{"compound": "V₂CPb", "space_group": "P6₃/mmc", "method": "HISS", "lowest optical phonon at the zone centre (negative if imaginary) [cm⁻¹]": 46.89}
{"compound": "SrIrAs", "space_group": "P213", "method": "r2SCAN+rVV10", "calculated band gap [eV]": 0.00}
{"compound": "Cd₅ZnSeSTe₄", "space_group": "P3m1", "system": "2/2 superlattice", "method": "r²SCAN", "formation energy [eV/atom]": -0.61}
{"compound": "InTlIr₄U₄", "space_group": "P4/m", "method": "PBEsol", "volume [Å³/atom]": 20.1}
{"compound": "Ni₄ZnMgO₈", "space_group": "C2/m", "method": "HSE06", "calculated least direct gap [eV]": 2.04}
{"compound": "TiAg₃NaSe₄", "space_group": "P4̄3m", "method": "PET-OMAD-S (machine-learned potential)", "bulk modulus [GPa]": 35}
{"compound": "P2/c NiWO4(010) on P63mc BeO(11-20)", "method": "r2SCAN+rVV10", "work of separation [J/m²]": 1.59, "shortest distance across [Å]": 1.76, "interface dipole [eV]": -0.795}
{"compound": "SnPtU", "space_group": "F4̄3m", "method": "r²SCAN", "volume [Å³/atom]": 24.7, "experimental value": "volume 24.14 Å³/atom (diffraction)"}
{"compound": "InP(110) (F4̄3m)/Ba₃As₁₄(010) (P2₁/c), fit 2", "method": "r2SCAN+rVV10", "work of separation [J/m²]": 0.619, "shortest distance across [Å]": 2.72, "interface dipole [eV]": 0.466}
{"compound": "Ni₄PdPt₂", "space_group": "C2/m", "system": "without spin polarization", "method": "PBEsol", "lattice constant a [Å]": 10.91, "lattice constant b [Å]": 2.660, "lattice constant c [Å]": 6.338, "density [g/cm³]": 14.02, "mean distance to the nearest neighbour [Å]": 2.499}
{"compound": "VAg₂F₈", "space_group": "C2/m", "method": "r2SCAN+rVV10", "remark": "has imaginary modes; may be too low, without LO-TO splitting", "highest phonon frequency [cm-1]": 690}
{"compound": "MnCuP₂Se₆", "space_group": "C2", "method": "r2SCAN+rVV10", "exfoliation energy [meV/Å²]": 17.4, "exfoliation energy [meV/atom]": 59, "layer states at Fermi level [per eV per atom]": 0.18, "layer band overlap [eV]": 0.04}
{"compound": "NiMg₄O₅(2 0 1)", "space_group": "C2/m", "system": "top layer half a plane of Ni, then O, from the bulk band edges", "method": "r2SCAN+U", "surface ionization energy [eV]": 5.11}
{"compound": "TaN", "space_group": "P-62m", "method": "r²SCAN", "magnetic moment [μB/atom]": 0.00}
{"compound": "In₅Pd₃Mg₂", "space_group": "Cmc2₁", "method": "r²SCAN", "volume [Å³/atom]": 20.3}
{"compound": "Al₂Ti₆C", "space_group": "P6̄2m", "system": "same cell size and shape as Ti₆Ga₂C", "method": "PBEsol", "resistivity at 300 K [μΩ cm]": 54.5}
{"compound": "Ni₃IrCo₅", "space_group": "P31m", "method": "PET-OMat-S (machine-learned potential)", "lowest optical phonon at the zone centre (negative if imaginary) [cm⁻¹]": 102.6}
{"compound": "BaP₄Te₂", "space_group": "Pnma", "system": "C(P), Wyckoff position 8d at (0.07, 0.01, 0.46)", "method": "r2SCAN+rVV10 with HSE06 band edges", "zero phonon line (electron capture at charge 0) [eV]": 1.16, "relaxation energy (electron capture at charge 0) [eV]": 0.31, "mean phonon energy (electron capture at charge 0) [meV]": 36, "lower bound on the Huang Rhys factor (electron capture at charge 0)": 8.7, "classical barrier to nonradiative capture (electron capture at charge 0) [eV]": 0.58, "emission peak if radiative (electron capture at charge 0) [eV]": 0.85}
{"compound": "HfGaTe", "space_group": "P4/nmm", "method": "r²SCAN", "states at the Fermi level per eV per atom of its element (Ga 4s)": 0.023, "states at the Fermi level per eV per atom of its element (Ga 4p)": 0.35, "states at the Fermi level per eV per atom of its element (Hf 5d)": 0.65, "states at the Fermi level per eV per atom of its element (Te 5s)": 0.013, "states at the Fermi level per eV per atom of its element (Te 5p)": 0.19}
{"compound": "BiSn₂Y", "space_group": "P4/mmm", "method": "r2SCAN+rVV10", "width of hyperbolic range [eV]": 0.00, "mean interband ε2 from 800 to 2500 nm": 54}
{"compound": "Zn₂BeMgSe₄", "space_group": "R3m", "method": "PBEsol", "bulk modulus [GPa]": 62}
{"compound": "ordered Ba₀.₂Sr₀.₁Ca₀.₇", "space_group": "Cmmm", "method": "r²SCAN", "mean Bader charge (Ba) [e]": 0.51, "mean Bader charge (Sr) [e]": 0.84, "mean Bader charge (Ca) [e]": -0.19}
{"compound": "scheelite-type MoSrO₄", "space_group": "I4₁/a", "method": "HSE06", "lattice thermal conductivity in its best direction at 300 K by the Boltzmann equation in HSE06 [W/(m K)]": 3.18}
{"compound": "Sn₁₂Au₄Sr", "space_group": "Im3̄", "method": "r²SCAN", "nearest neighbours (Au–Sn) [Å]": 2.75, "nearest neighbours (Sr–Sn) [Å]": 3.69}